DFT results

r²SCAN run on YbPt2Si (Pnma) finished: resistivity–mean free path product along the worst axis = 44.3 ×10⁻¹⁶ Ω m²
r²SCAN run on Y8GeAs3Se4 (R-3m) finished: DOS at the Fermi level = 0.30 per eV per atom
HSE06 run on Cd2Sn2SbP3 (C2), (20-1) surface plane, terminated by a half layer of P over Sn, from the bulk band edges finished: E_vac − E_CBM = 4.17 eV
DD-RSH-CAM run on cubic Hf3N4 (I-43d), Al on Hf's site finished: transition level ε(-1/+1) measured from the VBM = 0.12 eV, transition level ε(-1/+1) measured down from the CBM = 1.75 eV
r²SCAN run on Ti2RhCu (P4/mmm) finished: resistivity–mean free path product along the worst axis = 18.2 ×10⁻¹⁶ Ω m²
r2SCAN+rVV10 run on C22H17P (P21) finished: average electron effective mass = 2.30 m_0
r²SCAN run on CaCu6As4 (I4/mmm) finished: ΔHf = -0.26 eV atom⁻¹
HSE06 run on Pu2(CN2)3 (C2/m) finished: calculated energy band gap = 2.52 eV
r2SCAN+rVV10 run on Sr4PSe2Br (P2/m) finished: hole effective mass along the b axis = 0.30 m_0, hole effective mass at 2° from [101] = 1.6 m_0, hole effective mass at 2° from [10−1] = 4.5 m_0
r²SCAN run on HoBi2O4I (P4/mmm) finished: mean atomic volume = 18.5 A^3/atom; vs measured: volume = 18.15 Å³/atom (diffraction)
r²SCAN run on WTiSi2C4 (P3m1) finished: mean atomic volume = 11.7 A^3/atom
r²SCAN run on Ba2Sb2O7 (Imma) finished: mass density = 6.42 g/cm³, formation energy with respect to competing phases = 19 meV/atom, E_coh = 4.88 eV atom⁻¹
HSE06 run on Li2Nb4O11 (C2/m), (40-1) surface plane, terminated by O over Li (out of LiO), a half layer of Nb, 2 O, O (out of LiO) and Nb, from the bulk band edges finished: surface ionization potential = 8.26 eV
r2SCAN+U+rVV10 run on Pb2MnI6 (P-31m) finished: largest sphere-integrated spin magnetic moment = 4.65 Bohr magnetons
HSE06+D3 run on carbon disulfide (Cmce) finished: calculated Eg (direct) = 4.252 eV, mh* (harmonic average over directions) = 1.618 m_0
r²SCAN run on Ti3Mn2Ge3 (P63/mcm) finished: Mn NQCC (absolute value) = 24.1 MHz, position of the highest-frequency peak in the manganese NQR spectrum = 7.22 MHz, Ge-site Vzz = 9.20 ×10²¹ V/m², EFG asymmetry parameter η at the Ge site = 0.48, Ge NQCC (absolute value) = 43.6 MHz, position of the highest-frequency peak in the germanium NQR spectrum = 7.13 MHz
r2SCAN+rVV10 run on AgPd2Te6 (C2/m) finished: plasma frequency ωp = 3.41 eV, Fermi velocity vF (rms) = 5.26 ×10⁵ m/s, ρ0λ product = 24.3 ×10⁻¹⁶ Ω m², lowest free-carrier plasma energy = 1.90 eV, ωp,max = 4.53 eV, figure of merit ρλ along the optimal transport axis = 15.5 ×10⁻¹⁶ Ω m²
r2SCAN+rVV10 run on C8H8K2O8Zn (C2/c) finished: electron effective mass at 11° from the a axis = 2.0 m_0, electron effective mass me* at 11° from the (001) normal = 7.9 m_0
r2SCAN+rVV10 run on PSe3Cl (P21) finished: P-site Vzz = 5.33 ×10²¹ V/m², EFG asymmetry parameter η at the P site = 0.87, Cl-site Vzz = 27.4 ×10²¹ V/m², EFG asymmetry parameter η at the Cl site = 0.03, Cl NQCC (absolute value) = 54.1 MHz, position of the highest-frequency peak in the chlorine NQR spectrum = 27.0 MHz
r²SCAN run on Ta4RhIr3 (Pmmm) finished: plasma frequency ωp = 6.87 eV, Fermi velocity vF (rms) = 6.50 ×10⁵ m/s, ρ0λ product = 7.26 ×10⁻¹⁶ Ω m², lowest free-carrier plasma energy = 6.58 eV, ωp,max = 7.27 eV, figure of merit ρλ along the optimal transport axis = 6.73 ×10⁻¹⁶ Ω m²
HSE06 run on rhombohedral lanthanum aluminate, Sr–vacancy complex (Sr_La–V_La) (remark: Sr_La–v_La(+1) has rearranged away from the named sites; the host may rearrange around Sr_La–v_La(+1); a lower state of Sr_La–v_La(+1) may be missing) finished: pairing energy (positive if bound) for (Sr_La–V_La)^{•} from Sr_La^{×} + V_La^{•} = 1.29 eV
r2SCAN+U run on CrRhTaO6 (P42nm) finished: Js = 0.24 T, spin polarization at EF = 100 %
r²SCAN run on BaAu4Bi (F-43m) finished: N_5d(EF) of Ba in states/(eV·Ba atom) = 0.21, N_5d(EF) of Au in states/(eV·Au atom) = 0.056, N_6s(EF) of Bi in states/(eV·Bi atom) = 0.053, N_6p(EF) of Bi in states/(eV·Bi atom) = 0.59
r2SCAN + SOC run on beryllium diphosphide (P21/c) finished: σ/τ (undoped, best-conducting axis, 600 K) = 0.00015 ×10¹⁸ per Ω m s, σ/τ (undoped, best-conducting axis, 900 K) = 0.014 ×10¹⁸ per Ω m s, intrinsic conductivity per relaxation time σ/τ at 600 K along the second most conductive axis = 4.4e-05 ×10¹⁸ per Ω m s, intrinsic conductivity per relaxation time σ/τ at 900 K along the second most conductive axis = 0.0036 ×10¹⁸ per Ω m s, σ/τ (no doping, third principal direction, T = 600 K) = 1.4e-05 ×10¹⁸ per Ω m s, σ/τ (no doping, third principal direction, T = 900 K) = 0.0013 ×10¹⁸ per Ω m s